Simulation summary

K₄P₂₁I in #63 was studied in r²SCAN+rVV10, where its avg. Bader charge (K) equals 0.83 e, its avg. Bader charge (P) equals -0.12 e and its avg. Bader charge (I) equals -0.83 e.
Within r²SCAN + SOC, electron carriers in BaGaTaO₅ in #15 is found to have a highest power factor normalised by the relaxation time at 300 K of 6.4 ×10¹⁰ W/(m K² s), a highest power factor normalised by the relaxation time at 600 K of 17 ×10¹⁰ W/(m K² s) and a highest power factor normalised by the relaxation time at 900 K of 28 ×10¹⁰ W/(m K² s).
Within WC, the (110) surface of PtGe2 in Pnnm (16.9 Å film) is found to have an electronic density of states near the Fermi level (within about 0.4 eV) of 0.347 states/eV per atom.
LaCu₇Zn₅ in #44 was studied in r²SCAN, where its DOS at EF equals 0.38 per eV per atom.
Within r²SCAN, RbTeF₅ in #62 is found to have a second-order elastic constant C11 of 22.2 GPa, a second-order elastic constant C12 of 13.4 GPa, a second-order elastic constant C13 of 10.4 GPa, a second-order elastic constant C22 of 30.5 GPa, a second-order elastic constant C23 of 11.5 GPa and a second-order elastic constant C33 of 26.2 GPa.
Experimentally, unstrained SnSe2 (P-3m1) has a smallest direct gap of 1.62 eV (optical measurement). Within rev-vdW-DF2, 1T-SnSe₂ in #164 (biaxial ε∥ = -0.75%, (101̄0) plane) is found to have a calculated Eg (direct) of 0.666 eV.
Y₈As₄P₃S in #166 was studied in r²SCAN, where its reflectivity at 450 nm equals 34 %, its reflectivity at 550 nm equals 35 %, its reflectivity at 633 nm equals 36 % and its reflectivity at 650 nm equals 36 %.
Within HSE, Se-site Bi (next to 3 Cd and 3 Mg) in MgCd₂SSe₂ in #156 (1 in every 18 substituted) is found to have a largest atomic spin magnetic moment of 0.274 μB.
N-site O in cubic antiperovskite Ca₃BiN was studied in r²SCAN with HSE06 band edges, where its (+1/0) defect level above the top of the valence band equals 1.04 eV and its donor ionization energy (+1/0) equals 0.01 eV.
Within r²SCAN+U, Mn₂Fe₃V(PO₄)₆ in #146 is found to have a fully spin-polarised energy range at the top of the valence band of 0.38 eV and a fully spin-polarised energy range at the bottom of the conduction band of 0.03 eV.
Sc₂Hf₂BiSb in #107 was studied in r²SCAN, where its avg. Bader charge (Sc) equals 1.42 e, its avg. Bader charge (Hf) equals 0.46 e, its avg. Bader charge (Bi) equals -1.81 e and its avg. Bader charge (Sb) equals -1.94 e.
Sc on Ni's site in Ni2Sc2O7 in Fd-3m was studied in r²SCAN with HSE06 band edges (remark: further charges may be stable), where its acceptor ionization energy (0/-1) equals 0.28 eV and its (0/-1) defect level below the bottom of the conduction band equals 1.72 eV.
CoNiO₃ in #148 was studied in HSE, where its largest atomic spin magnetic moment equals 1.311 μB.
Within r²SCAN, Zr₃WN₆ in #36 is found to have an electron occupation of the 4d subshell per zirconium atom of 2.0, a centroid of the occupied Zr 4d PDOS (E_VBM = 0) of -3.04 eV, an electron occupation of the 5d subshell per tungsten atom of 3.5, a centroid of the occupied W 5d PDOS (E_VBM = 0) of -4.11 eV, an electron occupation of the 2p subshell per nitrogen atom of 4.1 and a centroid of the occupied N 2p PDOS (E_VBM = 0) of -2.60 eV.
When Te (P3121) is measured, the hole mass is 0.19 m_e (density-of-states). trigonal Te was studied in r²SCAN+rVV10, where its electron effective mass for density of states calculations equals 0.12 m₀, its effective density of states for electrons at T = 300 K equals 1e+18 cm^-3, its splitting between the lowest and second-lowest conduction bands equals 1.10 eV, its mh* equals 0.19 m₀, its hole DOS mass mdh equals 0.86 m₀ and its effective DOS Nv (T = 300 K) equals 2e+19 cm^-3.
Within r²SCAN, Sr₂ZnF₆ in #14 is found to have an unsigned quadrupole coupling constant (QCC) of Zn of 8.05 MHz and a highest pure quadrupole resonance frequency of zinc of 2.15 MHz.